The element Nb has an electron affinity of 89 kJ/mol.

The electron affinity of Mo is 72 kJ/mol.